B<sub>3</sub>LuO<sub>9</sub>Sr<sub>3</sub> (P6<sub>3</sub>mc) by an estimate of Ce³⁺'s light (r²SCAN+U ΔSCF and a learned potential's force constants, scaled to measurement) (remark: in a strongly distorted host) -> estimated Ce³⁺ 5d→4f emission energy 2.71 eV
F<sub>5</sub>GdKLi (P2<sub>1</sub>/c) by an estimate of Ce³⁺'s light (PBEsol ΔSCF and a learned potential's force constants, scaled to measurement) -> estimated Ce³⁺ 5d→4f emission energy 3.90 eV
Li3GdI3Br3 (Cm) by an estimate of Ce³⁺'s light (r²SCAN+U ΔSCF and a learned potential's force constants, scaled to measurement) -> estimated Ce³⁺ 5d→4f emission energy 3.12 eV
BaI<sub>2</sub>OSr (C2/m) by an estimate of Ce³⁺'s light (r²SCAN+U ΔSCF and a learned potential's force constants, scaled to measurement) -> estimated Ce³⁺ 5d→4f emission energy 2.61 eV